{"formula": "LaBiSe", "sg": "P4/nmm", "xc": "r2SCAN+rVV10", "theoretical band gap with SOC [eV]": 0.00}
{"formula": "Cs2Nd2(SeO3)(TeO3)I4", "sg": "P21/m", "xc": "HSE06", "remark": "4f levels left out", "theoretical band gap with SOC [eV]": 4.28}
{"formula": "Zr7TiO8Se8", "sg": "R3", "xc": "r2SCANh", "theoretical band gap with SOC [eV]": 2.24, "density [g cm⁻³]": 6.16, "ΔE vs. competing phases [meV/atom]": 71}
{"formula": "NiBiAs", "sg": "Pmn21", "xc": "HSE06", "theoretical band gap with SOC [eV]": 0.00}
{"formula": "Ti2TaRh3", "sg": "P2/m", "xc": "r2SCAN", "theoretical band gap with SOC [eV]": 0.00}
{"formula": "HfMnIr2", "sg": "P4/mmm", "xc": "r2SCAN", "theoretical band gap with SOC [eV]": 0.00}
{"formula": "HoAuPb", "sg": "F-43m", "xc": "r2SCAN", "remark": "4f levels left out", "theoretical band gap with SOC [eV]": 0.00}
{"formula": "K3Ag2PbF9", "sg": "P-3m1", "xc": "r2SCAN", "theoretical band gap with SOC [eV]": 0.00}
{"formula": "La3Mg3IrPt2", "sg": "P-62m", "xc": "r2SCAN", "theoretical band gap with SOC [eV]": 0.00}
{"formula": "fluorite protactinium dioxide", "xc": "r2SCAN", "theoretical band gap with SOC [eV]": 0.00}
{"formula": "La2NiIr4Sb3", "sg": "P-4m2", "xc": "r2SCAN", "theoretical band gap with SOC [eV]": 0.00}
{"formula": "LaNiCuGaSn", "sg": "P4/nmm", "xc": "r2SCAN", "theoretical band gap with SOC [eV]": 0.00}
{"formula": "In3BiTe", "sg": "P21/m", "xc": "HSE06", "theoretical band gap with SOC [eV]": 0.00}
{"formula": "Ba3AmTa2O9", "sg": "P-3m1", "xc": "r2SCAN", "theoretical band gap with SOC [eV]": 0.00}
{"formula": "C4H12BN", "sg": "P-1", "xc": "HSE06", "theoretical band gap with SOC [eV]": 6.85}
{"formula": "Tl2Mg24Te13Se13", "sg": "R3", "xc": "HSEsol", "theoretical band gap with SOC [eV]": 1.43, "density [g cm⁻³]": 3.94, "ΔE vs. competing phases [meV/atom]": 68}
{"formula": "Na4CoRh3O8", "sg": "R-3m", "xc": "HSE06", "theoretical band gap with SOC [eV]": 3.02}
{"formula": "Th4CSe3", "sg": "Cmmm", "xc": "r2SCAN", "theoretical band gap with SOC [eV]": 0.00}
{"formula": "ZrRhIrSn", "sg": "I-4m2", "xc": "r2SCAN", "theoretical band gap with SOC [eV]": 0.00}
{"formula": "Sb3TeSe6", "sg": "P21/m", "xc": "HSE06", "theoretical band gap with SOC [eV]": 0.00}
{"formula": "Cd0.5Zn0.5Se", "sg": "P63mc", "case": "random solid solution", "xc": "HSE06", "theoretical band gap with SOC [eV]": 1.83, "theoretical bowing parameter b of the energy gap [eV]": 0.43, "lab value": "undoped Cd0.5Zn0.5Se (alloy, F-43m): band gap = 2.1 eV (experimental value quoted from Adachi's 2009 compilation)"}
{"formula": "Mg4Pt2Ag3", "sg": "C2/m", "xc": "r2SCAN", "theoretical band gap with SOC [eV]": 0.00}
{"formula": "Y0.75Sc1.25O3", "sg": "Ia-3", "case": "random solid solution", "xc": "HSE06", "theoretical band gap with SOC [eV]": 5.78, "theoretical min. direct gap [eV]": 5.81}
{"formula": "Bi3AsSe2", "sg": "C2/c", "xc": "HSE06", "theoretical band gap with SOC [eV]": 0.00}